Computed values

According to VASP (PBEsol), Nb-doped WS2 (10^20.65 cm⁻³) grown at 1100 °C with an anion share of 0.6 has a log10 of the free hole concentration p in cm⁻³ of 20.65, an acceptor transition level relative to the VBM of 0.110 eV, a log10 dopant solubility [cm^-3] of 20.82 and a thermodynamic supersaturation of -0.132 eV.
At the r²SCAN level, YAl2Si2 (P-3m1, trigonal) shows a shear modulus of 47 GPa and a tensile modulus of 118 GPa.
At the r2SCAN+rVV10 level, CoFeTe2 (P-3m1, trigonal) (NSP calculation) shows a ρ of 9.05 g cm⁻³, a cohesive energy per atom of 3.54 eV atom⁻¹ and a DOS(EF) of 0.816 per eV per atom.
According to r2SCAN+rVV10, Li2SnTe2 (P-3m1, trigonal) has an atomic volume of 26.8 A^3/atom.
At the r²SCAN level, CuY (Pm-3m, cubic) shows an electronic density of states near the Fermi level (within about 0.2 eV) of 0.554 states/eV per atom and an average Fermi velocity of 6.265 10⁵ m/s.
At the r2SCAN+rVV10 level, NbReO6 (I4) shows an atomic volume of 13.6 A^3/atom.
According to r2SCAN+rVV10, CsAuSe (Cmcm, orthorhombic) has a net magnetization of 0.00 μB/atom.
At the r²SCAN level, LuIr2Si2 (P4/nmm, tetragonal) shows an E_form of -1.09 eV atom⁻¹.
According to SCAN, Mg2Si (Fm-3m) (remark: without LO-TO splitting) has a highest optical phonon frequency at Γ of 291 1/cm. In the lab, it shows a highest zone-centre phonon of 267 cm⁻¹ (at 300 K).
At the GGA-PBE level, perovskite cesium cadmium fluoride shows an atomic volume of 18.9 A^3/atom.
According to r2SCAN+rVV10, ilmenite-type MgIrO3 (remark: the magnetic order is undecided) has a maximum atomic magnetic moment μ_max of 0.52 Bohr magnetons, a μ_0M_s of 0.22 T and an energy change from FM to the most stable non-FM ordering of 0.0 meV per magnetic atom.
At the GGA-PBEsol level, ScPd3Au (Cmmm) shows an atomic volume of 15.6 A^3/atom.
According to PET-MAD-S 1.6+D3(BJ) (machine-learned potential), an atomically thin sheet of AlCl3 (aluminum chloride) (C2/m, monoclinic) (1 ML) has a cleavage energy of 0.21 J m-2.
According to r²SCAN, ZrVAs (P-62m) has a maximum atomic magnetic moment μ_max of 1.46 Bohr magnetons, a μ_0M_s of 0.33 T, a magnitude of the spin polarization at the Fermi level of 27 % and an energy change from FM to the most stable non-FM ordering of 65 meV per magnetic atom.
At the r²SCAN level, Ca3Ga2N4 (C2/c, monoclinic) (remark: without LO-TO splitting) shows a highest optical phonon frequency at Γ of 681 1/cm.
At the GGA-PBEsol level, 3R-copper scandium oxide shows a ρ of 4.657 g cm⁻³, a ⟨dNN⟩ of 1.888 Å, a unit-cell parameter a of 3.199 Å, a c-axis lattice parameter of 16.96 Å and a mean distance between the scandium site and the 6 closest atoms of 2.106 Å. Experiment gives it a = 3.22, c = 17.099 Å (delafossite).
According to r2SCAN+rVV10, averaged at 300 K, Rb2CuSbCl6 (Fm-3m, cubic) has a mean hole effective mass mh* of 0.43 m_0.
According to r²SCAN, MnV2O5 (Cmcm, orthorhombic) has a computed min. direct gap of 1.48 eV.
At the r2SCAN+rVV10 level, AgAuIn2Te4 (P-42m, tetragonal) shows a ρ of 6.47 g cm⁻³, a decomposition energy (negative if stable) of 19 meV per atom and a cohesive energy per atom of 3.08 eV atom⁻¹.
According to r²SCAN, rhombohedral indium oxide has a shear modulus of 68 GPa and a tensile modulus of 182 GPa. When In2O3 (phase not stated) is measured, the Young's modulus is 160.03 GPa (film, 298 K, crystallised by plasma bombardment at -800 V bias, on glass, 30 nm indentation depth, nanoindentation).
At the HSE level, zincblende gallium arsenide shows a computed bandgap of 1.45 eV. When it is measured, the band gap is 1.42 eV (cubic, direct).
According to rev-vdW-DF2, TaNbAg2 (P4/mmm) has an E_form of 0.28 eV atom⁻¹.
According to HSE06@PBE, 2H-SiGe (-2.4% (0001) biaxial strain) has a computed smallest direct gap of 1.540 eV.
At the r²SCAN level, Th2C (Fd-3m, cubic) shows an average interband ε2 from 800 to 2500 nm of 40.9, a spectrally averaged (700–1350 nm) volume-normalised absorption of a small nanosphere in water of 5.1 μm² per μm³ and a spectrally averaged (400–700 nm) volume-normalised absorption of a small nanosphere in water of 18.5 μm² per μm³.